First-principles data

LaScTa2O8 (C2), on the lattice of LaLuTa2O8 by PBE0-1/3 → lowest q = 0 optical phonon frequency ν_opt (minus sign if imaginary) 80.45 cm^-1
W4Nb3 (R-3m, No. 166) by PET-OMAD-S (machine-learned potential) → lowest q = 0 optical phonon frequency ν_opt (minus sign if imaginary) 120.3 cm^-1
Cs2MgGe (Cmcm, No. 63) by GGA-PBEsol → lowest q = 0 optical phonon frequency ν_opt (minus sign if imaginary) 34.23 cm^-1
HfRhNiCu (Pmmm, No. 47) by HSEsol → lowest q = 0 optical phonon frequency ν_opt (minus sign if imaginary) 129.3 cm^-1
BaAl2O4 (Ama2, No. 40) by r²SCAN → lowest q = 0 optical phonon frequency ν_opt (minus sign if imaginary) 35.12 cm^-1, mean high-frequency relative permittivity 2.869, long-wavelength index of refraction (isotropic average) 1.694; vs experiment: BaAl2O4 (P63): refractive index = 1.683 (at 589 nm)
BaCaNi (P21/m, No. 11) by r²SCAN → lowest q = 0 optical phonon frequency ν_opt (minus sign if imaginary) 45.54 cm^-1
TaRhNi2 (P4/mmm, No. 123) by SevenNet-l3i5 (machine-learned potential) → lowest q = 0 optical phonon frequency ν_opt (minus sign if imaginary) 97.10 cm^-1
Zn7SeTe6 (R3m, No. 160) by PET-OMAD-S (machine-learned potential) → lowest q = 0 optical phonon frequency ν_opt (minus sign if imaginary) 23.21 cm^-1, lattice thermal conductivity (κxx + κyy + κzz)/3 at 300 K 10.62 W/m·K, lattice contribution to the thermal conductivity normal to the c axis at 300 K 10.72 W/m·K, κph ∥ c at 300 K 10.41 W/m·K, isotopically pure lattice thermal conductivity κ_pure at 300 K, averaged over x, y and z 10.95 W/m·K
HfV2N (P4/nmm, No. 129), cell parameters taken from TiV2N by GGA-PBEsol → lowest q = 0 optical phonon frequency ν_opt (minus sign if imaginary) 56.10 cm^-1
LaScCu2O4 (P-3m1, No. 164) by MACE-MPA-0+D3(BJ) (machine-learned potential) → lowest q = 0 optical phonon frequency ν_opt (minus sign if imaginary) 40.40 cm^-1
PbS (P21/m, No. 11), at a pressure of 3 GPa by PET-OMAD-S (machine-learned potential) → lowest q = 0 optical phonon frequency ν_opt (minus sign if imaginary) 31.07 cm^-1
Cd6S5Se (C2/m, No. 12) by PET-MAD-S 1.6 (machine-learned potential) → lowest q = 0 optical phonon frequency ν_opt (minus sign if imaginary) 70.04 cm^-1
ZrSe2Cl2 (P-1) by PET-OMAD-S+D3(BJ) (machine-learned potential) → lowest q = 0 optical phonon frequency ν_opt (minus sign if imaginary) 69.79 cm^-1
ordered Ti0.5Zr0.5SnP (P4mm, No. 99) by PET-MAD-S 1.6 (machine-learned potential) → lowest q = 0 optical phonon frequency ν_opt (minus sign if imaginary) -30.67 cm^-1
TiCu4Al (Cmmm, No. 65) by EAM (force field) → lowest q = 0 optical phonon frequency ν_opt (minus sign if imaginary) -53.96 cm^-1
YFeIrSi2 (I-4m2, No. 119) by MACE-MPA-0 (machine-learned potential) → lowest q = 0 optical phonon frequency ν_opt (minus sign if imaginary) 126.2 cm^-1
wurtzite ZnO, +2% axial strain in the [11-20] direction by GGA-PBEsol → lowest q = 0 optical phonon frequency ν_opt (minus sign if imaginary) 88.27 cm^-1, lattice thermal conductivity (κxx + κyy + κzz)/3 at 300 K 45.08 W/m·K, lattice contribution to the thermal conductivity normal to the c axis at 300 K 43.84 W/m·K, κph ∥ c at 300 K 47.56 W/m·K, isotopically pure lattice thermal conductivity κ_pure at 300 K, averaged over x, y and z 49.62 W/m·K; vs experiment: unstrained ZnO (P63mc): thermal conductivity = 54 W/(m K) (300 K, handbook value), thermal conductivity = 54 W/(m K) (single crystal, along c, 300 K); unstrained ZnO (wurtzite, P63mc): thermal conductivity = 60 W/(m K) (in the basal plane)
RbBeSb (P-6m2) by r²SCAN → lowest q = 0 optical phonon frequency ν_opt (minus sign if imaginary) 70.72 cm^-1, κph ∥ c at 300 K 2.447 W/m·K
Ca2LaAsO6 (P21/c, No. 14) by MACE-MPA-0 (machine-learned potential) → lowest q = 0 optical phonon frequency ν_opt (minus sign if imaginary) 68.76 cm^-1
Ag2MgI4 (Cmmm, No. 65) by GGA-PBEsol → lowest q = 0 optical phonon frequency ν_opt (minus sign if imaginary) 12.13 cm^-1
Bi2S3 (R-3c), +1.6% uniaxial strain along [0001] by r²SCAN → lowest q = 0 optical phonon frequency ν_opt (minus sign if imaginary) 37.38 cm^-1
Sr2ScTaO6 (P4/mmm, No. 123) by HSE → lowest q = 0 optical phonon frequency ν_opt (minus sign if imaginary) -135.6 cm^-1
CaTiPd2 (P4/mmm, No. 123) by MACE-MPA-0 (machine-learned potential) → lowest q = 0 optical phonon frequency ν_opt (minus sign if imaginary) 81.03 cm^-1
Ca2NiPd (Fm-3m, No. 225) by r²SCAN → lowest q = 0 optical phonon frequency ν_opt (minus sign if imaginary) 80.85 cm^-1
Sc2HfRu3Si3 (Amm2, No. 38) by GGA-PBEsol → lowest q = 0 optical phonon frequency ν_opt (minus sign if imaginary) 118.3 cm^-1, electron-phonon mass enhancement parameter λ 0.377, mean free path of electrons at 300 K 4.459 nm
Ta2NbWO6 (R3, No. 146) by PET-OMAD-S (machine-learned potential) → lowest q = 0 optical phonon frequency ν_opt (minus sign if imaginary) 152.8 cm^-1
SrCu2SiTe4 (I222, No. 23) by GGA-PBEsol (remark: doubtful: it relaxed to a cell whose proportions differ from the given one's by over 8%) → lowest q = 0 optical phonon frequency ν_opt (minus sign if imaginary) -59.43 cm^-1
Ba3As2Si2 (Immm, No. 71) by PET-OMat-S (machine-learned potential) → lowest q = 0 optical phonon frequency ν_opt (minus sign if imaginary) -32.43 cm^-1
InAl5P6 (R3, No. 146), cell parameters taken from InGa5P6 by PET-OMat-S (machine-learned potential) → lowest q = 0 optical phonon frequency ν_opt (minus sign if imaginary) 83.97 cm^-1
ordered Rb3Au2Br0.5Cl0.5 (I4/mmm, No. 139) by r²SCAN → lowest q = 0 optical phonon frequency ν_opt (minus sign if imaginary) 20.04 cm^-1, mean high-frequency relative permittivity 4.275, long-wavelength index of refraction (isotropic average) 2.068
CsNaPdH2 (I4mm, No. 107) by PET-MAD-S 1.6 (machine-learned potential) → lowest q = 0 optical phonon frequency ν_opt (minus sign if imaginary) -29.33 cm^-1
LaF2Cl (R-3m, No. 166) by rVV10 → lowest q = 0 optical phonon frequency ν_opt (minus sign if imaginary) 53.38 cm^-1